Calculated properties

At the r²SCAN level, DyCuIn (P-62m) shows an average volume per atom of 20.7 Å³/atom.
According to GGA-PBEsol, Nb2Co2GaP (I-42d) has an average volume per atom of 14.4 Å³/atom.
According to r²SCAN+rVV10, alpha-Ge3N4 has an average volume per atom of 12.3 Å³/atom.
At the r²SCAN+rVV10 level, SnS (Amm2) shows an average volume per atom of 25.6 Å³/atom. In experiments on SnS (Pnma), the volume is 24.54 Å³/atom (diffraction).